First-principles data

r²SCAN+U run on LiNiAcF6 (P312) finished: nearest neighbours (Ni–F) = 2.00 Å, nearest neighbours (Li–F) = 2.02 Å, nearest neighbours (Ac–F) = 2.44 Å
DFT (r2SCAN) run on lithium nitrate (LiNO3) (R-3c) finished: lattice constant a = 4.686 Å, lattice constant c = 15.008 Å; vs expt.: a = 4.692, c = 15.215 Å (single crystal, single-crystal X-ray diffraction)
HSE06 with spin–orbit coupling run on Sr3La4O9 (Cc), electrons finished: Seebeck coefficient at 300 K (doping 1e+18 per cm³) = -581 μV/K, Seebeck coefficient at 300 K (doping 1e+19 per cm³) = -384 μV/K, Seebeck coefficient at 300 K (doping 1e+20 per cm³) = -193 μV/K, Seebeck coefficient at 300 K (doping 1e+21 per cm³) = -60 μV/K
DFT (PBEsol) run on Mg2NiZn3 (R-3m) finished: elastic constant C33 = 204.0 GPa, elastic constant C44 = 69.00 GPa, Poisson's ratio (Hill average) = 0.226, longitudinal speed of sound in a polycrystal = 5.566 km/s, transverse speed of sound in a polycrystal = 3.312 km/s, elastic Debye temperature = 444.7 K
DFT (r2SCAN) run on PtAlSi (F-43m) finished: mean Bader charge (Pt) = -2.83 e, mean Bader charge (Al) = 2.19 e, mean Bader charge (Si) = 0.65 e
hybrid DFT (HSE06) run on MgMnTeO6 (P312) finished: sizes of the largest moments within atomic spheres (Mn) = 2.62 μB
DFT (r2SCAN) run on Sr2Ag3ZnSn4 (P-4m2) finished: colour CIELAB (L*) = 74, colour CIELAB (a*) = -4, colour CIELAB (b*) = -4, colour CIELAB (C*) = 5
HSE06, on the structure from r²SCAN+U, of the electrons alone, at long wavelengths run on NiGeO3 (R-3) finished: birefringence = 0.003, refractive index = 2.016
r²SCAN+rVV10 run on P-3m1 NiTe2(0001) on Fm-3m Li2Te(111) (remark: this method failed a lab check: work of separation) finished: work of separation = 0.34 J/m²
r²SCAN+rVV10 run on fcc Cu (100) on a cubic MgSe (100) substrate (remark: this method failed a lab check: work of separation) finished: work of separation = 1.03 J/m²
DFT (r2SCAN) run on AgAu3Sn2 (Cmcm) finished: electrons per atom (filled shells, Ag 4d) = 9.9, band centre from the Fermi level (filled shells, Ag 4d) = -4.16 eV, electrons per atom (filled shells, Au 5d) = 9.7, band centre from the Fermi level (filled shells, Au 5d) = -4.96 eV, electrons per atom (filled shells, Sn 5s) = 1.7, band centre from the Fermi level (filled shells, Sn 5s) = -7.23 eV
DFT (r2SCAN) run on MgScGaO4 (Imma), at 300 K finished: median free path (heat carriers) = 180 nm, median speed (heat carriers) = 4.5 km/s, median lifetime (heat carriers) = 32 ps